{"compound": "LiF (lithium fluoride)", "system": "compare: elements", "method": "LDA", "LDA equilibrium volume [Å³/atom]": 7.46, "LDA formation energy [eV atom⁻¹]": -3.180, "observed": "volume = 8.17 Å³/atom (diffraction), formation enthalpy = -616 kJ/mol (298 K)"}
{"compound": "MoS₂Se₂W", "space_group": "Cm", "system": "nanosheet, layer count 2", "method": "MACE-MPA-0+D3(BJ) (machine-learned potential)", "cleavage energy [J/m2]": 0.51}